KClO3 phase II in R3m / HSE / computed band gap 6.75 eV; vs measured: KClO3 (P21/m): band gap 8.0 eV (reflection and photoemission yield spectra)
Sc5Rh4Sn in No. 123 / r²SCAN / interband ε2 (0.5 eV) 63 / interband ε2 (0.75 eV) 63 / interband ε2 (1 eV) 44 / interband ε2 (1.25 eV) 32 / interband ε2 (1.5 eV) 23 / interband ε2 (2 eV) 15
AuRhSnS3 in No. 63 / r²SCAN / resistivity times mean free path along worst axis 73.9 ×10⁻¹⁶ Ω m²
La2MnAlSe6 in No. 225 / revTPSS (remark: doubtful: it includes the strain energy of another functional's geometry) / formation energy -1.15 eV per atom
CuWO3 in No. 8 / r²SCAN / formation energy -1.81 eV per atom
Hf3Zr3CoAs2 in No. 189 / r²SCAN / resistivity times mean free path along worst axis 41.0 ×10⁻¹⁶ Ω m²
Ba2MgP2 in No. 36, valence-band holes / r²SCAN + spin-orbit coupling / highest power factor over relaxation time (with a coefficient of at least 100 microvolt per K, 300 K) 4.1 ×10¹⁰ W/(m K² s)
BaSr2LaRh in P4/mmm / r²SCAN / field gradient's asymmetry (La) 0.00 / quadrupole coupling size (La) 20.0 MHz / highest NQR line (La) 4.29 MHz / field gradient Vzz (Rh) 12.7 ×10²¹ V/m² / field gradient's asymmetry (Rh) 0.00
ordered YP0.25Sb0.75 in No. 65, in the Sc4PSb3 lattice / LDA+U / computed band gap 0.00 eV
β-NaFeO2-type LiGaSe2, (010) surface plane / G₀W₀@r²SCAN, with the vacuum from r²SCAN / surface ionisation energy by G0W0 7.30 eV / surface electron affinity by G0W0 3.52 eV
C14H16O4S in No. 2 / HSE / computed band gap 4.31 eV
Y2IrO6 in P42/mnm / HSE / computed least direct gap 1.84 eV
PrSmCl3 in No. 12 / r²SCAN+rVV10 shifted to the HSE06 gap / refractive index at 589 nm (along b) 1.61 / refractive index at 589 nm (at 16° from a) 1.94 / refractive index at 589 nm (at 43° from c) 2.92
Zr18SnAs9Te17 in P3m1 / r²SCAN / formation energy -1.13 eV per atom
MgCN2 in No. 166, biaxial ε_∥ = -1.5%, (11-20) plane / mBJ / hole mass (harmonic mean over directions) 1.332 m_e
CrVO3 in No. 161, calculated at 600 K / r²SCAN+U / cubic forces at classical thermal displacements percent of harmonic 20 / four phonon percent of heat carrying phonons scattering 5 / tunnelling percent of conductivity 4